Computed values

| compound | symmetry | system | method | remark | result | measured |
|---|---|---|---|---|---|---|
| Nb (110)/wurtzite-type GaN (10−10) interface | - | - | r2SCAN+rVV10 | this method failed its lab check | work of separation 3.22 J/m^2; W$_{adh}$ (upper limit 2 × metal surface energy) 3.22 J/m^2; contact angle θ 73 deg | - |
| MnVRh$_{10}$ | No. 44 | - | OFR2 | not the ground state | magnetic moment per atom 0.1 μB/atom | - |
| Y$_{5}$Co$_{2}$ | No. 15 | - | r2SCAN | - | worst-axis resistivity scaling figure of merit ρ$_{0}$ × λ 47.8 ×10⁻¹⁶ Ω m² | - |
| trirutile-type MgBi$_{2}$O$_{6}$ | - | +3% strain applied along the [110] axis | B3PW91 | - | calculated band gap E$_{g}$ 1.3 eV | unstrained MgBi2O6 (P42/mnm): band gap 1.8 eV (powder, optical band gap) |
| Rb$_{2}$AgTaS$_{4}$ | No. 70 | - | r2SCAN+rVV10 | - | E$_{hull}$ 0.0 meV per atom; cohesive energy E$_{c}$ 4.39 eV per atom; volumetric mass density 4.21 g/cm^3; formation enthalpy with spin-orbit coupling -1.208 eV per atom | - |
| BN | F-43m | +3.6% uniaxial strain along [001], other dimensions held | PET-OMAD-S (machine-learned potential) | - | energy difference ΔE with respect to the unstrained lattice 16.60 meV per atom; tension-positive uniaxial stress 24.97 GPa | - |
| Ti$_{3}$NbC$_{2}$N$_{2}$ | No. 65 | - | MACE-MPA-0 (machine-learned potential) | without LO-TO splitting | highest phonon wavenumber at q = 0 (without LO–TO splitting) 743 1/cm | - |
| CoAsO$_{4}$ | No. 109 | - | r2SCAN+U | - | Fröhlich coupling constant α for holes 2.52; polaron binding energy for holes 180 meV; hole effective mass including the polaron correction 5.5 mₑ; mean polar LO phonon energy 69 meV | - |